DFT-r2SCAN predicts that UCoB4 in Pbam has a formation energy of -0.51 eV/atom.
PET-OMat-S (machine-learned potential) gives Cu4SiGeSe6 in Cm a formation energy of -0.26 eV/atom.
HSE06+D3(BJ) predicts that HfTiS2Se2 in P2/m (remark: doubtful: it includes the strain energy of another functional's geometry) has a formation energy of -1.54 eV/atom.
DFT-r2SCAN predicts that Y10PdCd3 in P63/mmc has a formation energy of -0.33 eV/atom.
r2SCAN-L gives Y3Au2Al3 in P-62m a formation energy of -0.61 eV/atom.
DFT-r2SCAN predicts that Hf2PdZn2 in P4/mbm has a formation energy of -0.39 eV/atom.
r2SCAN+rVV10 predicts that Cd3SnP2S2 in P4/mmm has a formation energy of -0.26 eV/atom.
DFT-r2SCAN predicts that Ti5TaAl2C4 in P3m1 has a formation energy of -0.90 eV/atom.
r2SCAN+rVV10 gives MgCd2ZnSe4 in I-4 a formation energy of -0.93 eV/atom.
DFT-r2SCAN gives TlAgTeF6 in P3 a formation energy of -1.93 eV/atom.
DFT-r2SCAN gives La3Ni2C2 in I-4m2 a formation energy of -0.28 eV/atom.
Experimentally, P4S10 (P-1) has a formation enthalpy of -308.9 kJ/mol (298 K). r2SCAN+D4 predicts that tetraphosphorus decasulfide (P4S10) in Cc has a formation energy of -0.19 eV/atom.
DFT-r2SCAN gives Sc6Pt5Sn in P2/m a formation energy of -1.17 eV/atom.
DFT-r2SCAN predicts that TiAu2Zn3 in C2/m has a formation energy of -0.26 eV/atom.
LAK gives wurtz-stannite AgCd2GaSe4 in Pmn21 (remark: doubtful: it includes the strain energy of another functional's geometry) a formation energy of -0.70 eV/atom.
SevenNet-0 (machine-learned potential) gives CdGePAs in Cc a formation energy of -0.12 eV/atom.
DFT-r2SCAN predicts that Mg2OSe in Pmmn has a formation energy of -2.15 eV/atom.
r2SCAN+rVV10 gives K4(O2)Cl2 in I4/mmm a formation energy of -1.70 eV/atom.
r2SCAN+SOC gives TiTa2W8 in C2/m (remark: doubtful: it includes the strain energy of another functional's geometry) a formation energy of -0.07 eV/atom.
As measured, BaSO4 (Pnma) has a formation enthalpy of -1460 kJ/mol (high-temperature oxide melt solution calorimetry). vdW-DF2 predicts that baryte (barium sulphate) has a formation energy of -2.31 eV/atom.
DFT-PBEsol predicts that Ta6PtSn in Pm-3 has a formation energy of -0.21 eV/atom.
DFT-r2SCAN gives LiHg2AlO4 in Pma2 a formation energy of -1.60 eV/atom.
DFT-r2SCAN predicts that Sc2ZrCoCu2Al3 in Amm2 has a formation energy of -0.47 eV/atom.
r2SCAN+rVV10 predicts that RbPtPaSe3 in Cmcm has a formation energy of -1.35 eV/atom.
TM gives Ba2C2Br in C2/c a formation energy of -0.86 eV/atom.
r2SCAN+rVV10 gives K4Pd2S3O3 in Cm a formation energy of -0.85 eV/atom.
DFT-r2SCAN predicts that YRuIr2B in P4/mmm has a formation energy of -0.63 eV/atom.
DFT-r2SCAN gives La5ZnIn4 in P4/mmm a formation energy of -0.58 eV/atom.
PBEsol+SOC gives Cs4AuIBrCl in P2/m (remark: doubtful: it includes the strain energy of another functional's geometry) a formation energy of -1.40 eV/atom.
r2SCAN+rVV10 predicts that Ca(NH3)2Br2 in C2/m has a formation energy of -0.95 eV/atom.
DFT-r2SCAN gives LaCuSi3 in Cmmm a formation energy of -0.45 eV/atom.
DFT-PBEsol predicts that ZnCd2S2Se in I4mm has a formation energy of -0.46 eV/atom.